the niobium tungsten titanium silicide Nb2WTiSi4 (space group Pmm2, #25) was studied in HSE12, where its DOS within ~0.2 eV of EF equals 0.275 states/eV per atom.
Within r²SCAN+rVV10, the single-layer TiS3/Os (0001) interface (remark: the sheet didn't stay whole) is found to have an unrelaxed work of separation W_sep of 3.169 J m⁻², a height of the monolayer above the substrate surface of 2.154 Å, a contact work function of 5.422 eV and a vacuum level change (sheet-covered minus bare surface) of -0.521 eV.
The (100) surface of YRhAu2 (space group I-4m2) (8.3 Å film) was studied in PBEsol, where its DOS within ~0.2 eV of EF equals 0.400 states/eV per atom.
Within HSE06, the lead lanthanum oxide Pb4La2O7 (space group P-1, #2) is found to have a theoretical minimum direct band gap of 3.18 eV, a theoretical E_gap with SO coupling of 3.05 eV and a theoretical min. direct gap (incl. SOC) of 3.07 eV.
CaCoIn4 intermetallic (space group Pmma, #51) was studied in r2SCAN, where its principal component of the electric field gradient at the calcium site equals -1.84 ×10²¹ V/m², its EFG asymmetry (Ca) equals 0.91, its absolute value of the nuclear quadrupole coupling constant of calcium equals 1.81 MHz, its Ca NQR frequency ν_NQR (highest line) equals 0.355 MHz, its principal component of the electric field gradient at the cobalt site equals -0.56 ×10²¹ V/m² and its EFG asymmetry (Co) equals 0.91.
Within r2SCAN, Fe2Co5Sn intermetallic (space group Pbam, #55) is found to have an enthalpy of formation of 0.1 eV per atom.
Sc4RhAgAu2 intermetallic (space group R-3m, #166) was studied in r2SCAN, where its modulus of rigidity equals 31.6 GPa, its elastic modulus equals 86.9 GPa, its Poisson's ratio equals 0.37, its theoretical density equals 8.67 g/cc, its bulk modulus under hydrostatic loading equals 115 GPa and its A^U equals 0.49.
Within r2SCAN, W on the Ta site in TaCo3 intermetallic (space group I4/mmm, #139) (1 of 8 replaced) is found to have a substitution energy of 0.7 eV.
Within HSE06, ordered CdSe0.8Te0.2 (space group R3m, #160) is found to have a theoretical band-gap energy of 0.9 eV. As measured, CdSe0.8Te0.2 (alloy, P63mc) has a band gap of 1.56 eV (film, optical absorption).
Within r2SCAN, BaSrSi4O4N4 (space group P1) is found to have an elastic stiffness C45 of 11.0 GPa, an elastic stiffness C46 of 7.6 GPa and an elastic stiffness C56 of 18.5 GPa.
the lanthanum plutonium chloride LaPuCl6 (space group P-6, #174) was studied in r²SCAN+rVV10 shifted to the HSE06 gap, where its long-wavelength refractive index equals 1.85, its ion-clamped dielectric constant equals 3.43, its index of refraction at 589 nm equals 1.88, its static electronic birefringence equals 0.045, its 589 nm birefringence equals 0.053 and its Abbe number equals 41.
the zirconium tungsten zinc carbide Zr2W4Zn3C3 (space group C2/c, #15) was studied in r2SCAN, where its mean Bader effective charge QB of Zr equals 1.61 e, its mean Bader effective charge QB of W equals 0.79 e, its mean Bader effective charge QB of Zn equals -0.39 e and its mean Bader effective charge QB of C equals -1.74 e.